Simulation summary

According to r2SCAN meta-GGA, fluorite-type PtGa₂ (space group Fm3̄m, No. 225) (pressure: 6 GPa) has a density of states within about 0.2 eV of the Fermi level of 0.338 states/eV per atom, a mean Fermi velocity of 11.71 10⁵ m/s, a Drude plasma energy (mean over directions) of 8.704 eV and a resistivity times mean free path, ρλ (mean over directions) of 7.915 10⁻¹⁶ Ω m².

At the LAK level, CuAg2Sn (space group Fm-3m) (on the lattice of LiAg2Sn) shows a density of states within about 0.2 eV of the Fermi level of 0.235 states/eV per atom and a mean Fermi velocity of 11.58 10⁵ m/s.

According to r2SCAN meta-GGA, TaNbP₂ (space group P4/mmm, No. 123) has a density of states within about 0.2 eV of the Fermi level of 0.686 states/eV per atom.

At the r2SCAN meta-GGA level, AgAu (space group P3m1, No. 156) shows a density of states within about 0.2 eV of the Fermi level of 0.262 states/eV per atom.

At the DFT-LDA level, hcp Lu (pressure: 0.5 GPa) shows a density of states within about 0.2 eV of the Fermi level of 1.577 states/eV per atom and a mean Fermi velocity of 3.399 10⁵ m/s.

According to DFT (PBEsol), NbSiAs (space group P4/nmm, No. 129) (pressure: 4 GPa) has a density of states within about 0.2 eV of the Fermi level of 0.189 states/eV per atom, a Drude plasma energy (mean over directions) of 2.214 eV, a Drude plasma energy (in the basal plane) of 2.240 eV, a Drude plasma energy (along c) of 2.162 eV, a resistivity times mean free path, ρλ (mean over directions) of 43.78 10⁻¹⁶ Ω m² and a resistivity times mean free path, ρλ (in the basal plane) of 41.72 10⁻¹⁶ Ω m².

According to DFT (PBE), hexagonal close-packed Mg ((0001)-plane biaxial strain: +1.5%, cell clamped out of plane) has a density of states within about 0.2 eV of the Fermi level of 0.433 states/eV per atom, a mean Fermi velocity of 9.518 10⁵ m/s, a Drude plasma energy (mean over directions) of 7.839 eV, a Drude plasma energy (in the basal plane) of 7.656 eV, a Drude plasma energy (along c) of 8.193 eV and a resistivity times mean free path, ρλ (mean over directions) of 9.519 10⁻¹⁶ Ω m².

At the DFT (PBEsol) level, B2 RuAl ((001)-plane biaxial strain: +2.4%, cell clamped out of plane) shows a density of states within about 0.2 eV of the Fermi level of 0.840 states/eV per atom, a mean Fermi velocity of 5.298 10⁵ m/s, a Drude plasma energy (mean over directions) of 7.588 eV, a Drude plasma energy (in the basal plane) of 7.576 eV, a Drude plasma energy (along c) of 7.612 eV and a resistivity times mean free path, ρλ (mean over directions) of 5.689 10⁻¹⁶ Ω m².

At the DFT (PBEsol) level, L10 TiAl (pressure: 5 GPa) shows a density of states within about 0.2 eV of the Fermi level of 0.875 states/eV per atom, a mean Fermi velocity of 3.815 10⁵ m/s, a Drude plasma energy (mean over directions) of 5.088 eV, a Drude plasma energy (in the basal plane) of 5.254 eV, a Drude plasma energy (along c) of 4.739 eV and a resistivity times mean free path, ρλ (mean over directions) of 8.302 10⁻¹⁶ Ω m².

According to r2SCAN meta-GGA, Zr₂TiN₃ (space group P3̄m1, No. 164) has a density of states within about 0.2 eV of the Fermi level of 0.342 states/eV per atom, a Drude plasma energy (along c) of 7.279 eV, a resistivity times mean free path, ρλ (mean over directions) of 8.400 10⁻¹⁶ Ω m², a resistivity times mean free path, ρλ (in the basal plane) of 8.473 10⁻¹⁶ Ω m² and a resistivity times mean free path, ρλ (along c) of 8.259 10⁻¹⁶ Ω m².

According to revPBE, AlB2-type ScB₂ has a density of states within about 0.2 eV of the Fermi level of 0.302 states/eV per atom and a mean Fermi velocity of 6.040 10⁵ m/s.

According to WC, NiB (space group Pnma, No. 62) has a density of states within about 0.2 eV of the Fermi level of 0.404 states/eV per atom.

At the DFT (PBE) level, V₃Co₂NiSi₃ (space group P3m1, No. 156) ([11̄00] axis strained uniaxially by +1.6%) shows a density of states within about 0.2 eV of the Fermi level of 0.461 states/eV per atom, a spin polarisation near the Fermi level of 40.69 %, a largest spin moment on one atom of 0.523 μB, an energy relative to the unstrained cell of 2.013 meV/atom and a uniaxial stress, positive in tension of 3.235 GPa.

According to DFT (PBE), MgSc (space group Pm-3m) (on the lattice of MgLa) has a density of states within about 0.2 eV of the Fermi level of 1.469 states/eV per atom and a mean Fermi velocity of 3.072 10⁵ m/s.

At the DFT (PBEsol) level, SrAl₂Si₂ (space group P3̄m1, No. 164) shows a density of states within about 0.2 eV of the Fermi level of 0.151 states/eV per atom, a Drude plasma energy (mean over directions) of 2.077 eV, a Drude plasma energy (along c) of 1.401 eV, a resistivity times mean free path, ρλ (mean over directions) of 58.03 10⁻¹⁶ Ω m², a resistivity times mean free path, ρλ (in the basal plane) of 48.02 10⁻¹⁶ Ω m² and a resistivity times mean free path, ρλ (along c) of 99.49 10⁻¹⁶ Ω m².

According to PW91, TaB (space group Cmcm, No. 63) has a density of states within about 0.2 eV of the Fermi level of 0.207 states/eV per atom and a mean Fermi velocity of 6.607 10⁵ m/s.

At the r2SCAN meta-GGA level, a (001)-oriented FeSi-type PtAl surface (9.8 Å slab) shows a density of states within about 0.2 eV of the Fermi level of 0.274 states/eV per atom.

At the DFT (PBE) level, rock-salt NbC (space group Fm-3m) (+1% biaxial strain in the (001) plane) shows a density of states within about 0.2 eV of the Fermi level of 0.378 states/eV per atom, a mean Fermi velocity of 7.921 10⁵ m/s, a Drude plasma energy (mean over directions) of 7.333 eV, a Drude plasma energy (in the basal plane) of 7.329 eV, a Drude plasma energy (along c) of 7.343 eV and a resistivity times mean free path, ρλ (mean over directions) of 7.304 10⁻¹⁶ Ω m².

According to r2SCAN+rVV10, antiperovskite MgCNi₃ ((001)-plane biaxial strain: +2%) has a density of states within about 0.2 eV of the Fermi level of 0.843 states/eV per atom, a Drude plasma energy (mean over directions) of 3.351 eV, a Drude plasma energy (in the basal plane) of 3.372 eV, a Drude plasma energy (along c) of 3.310 eV, a resistivity times mean free path, ρλ (mean over directions) of 11.39 10⁻¹⁶ Ω m² and a resistivity times mean free path, ρλ (in the basal plane) of 11.20 10⁻¹⁶ Ω m². As measured, unstrained MgCNi3 (Pm-3m) has a plasma energy of 2.11 eV (polycrystal, 300 K, Drude-Lorentz fit to infrared conductivity).

According to DFT (PBEsol), VTiC (space group R3m) (on the lattice of ZrTiC) has a density of states within about 0.2 eV of the Fermi level of 1.091 states/eV per atom, a mean Fermi velocity of 2.285 10⁵ m/s, a Drude plasma energy (mean over directions) of 3.741 eV, a Drude plasma energy (in the basal plane) of 3.751 eV, a Drude plasma energy (along c) of 3.720 eV and a resistivity times mean free path, ρλ (mean over directions) of 9.415 10⁻¹⁶ Ω m².

According to LDA (VWN), Ta2Nb3 (space group R-3m) (on the lattice of Ta2Mo3) has a density of states within about 0.2 eV of the Fermi level of 1.206 states/eV per atom.

According to DFT (PBE), Pd (space group Fm-3m) (at 4 GPa) has a density of states within about 0.2 eV of the Fermi level of 2.055 states/eV per atom and a mean Fermi velocity of 3.009 10⁵ m/s.

According to DFT (PBE), CaCu₅ (space group P6/mmm, No. 191) has a density of states within about 0.2 eV of the Fermi level of 0.417 states/eV per atom.

According to DFT (PBEsol), Be (space group P6₃/mmc, No. 194) has a density of states within about 0.2 eV of the Fermi level of 0.056 states/eV per atom, a Drude plasma energy (mean over directions) of 5.714 eV, a Drude plasma energy (in the basal plane) of 6.120 eV, a Drude plasma energy (along c) of 4.800 eV, a resistivity times mean free path, ρλ (mean over directions) of 19.08 10⁻¹⁶ Ω m² and a resistivity times mean free path, ρλ (in the basal plane) of 17.00 10⁻¹⁶ Ω m².